Measured properties

Q: What cell volume V has been measured for BiMn2O5 (orthorhombic Pbam, phase P1 (magnetic ground state), Pbam, Z = 4, 10 K, synchrotron powder XRD)?
A: 369.5 Å³, or 11.55 Å³ per atom.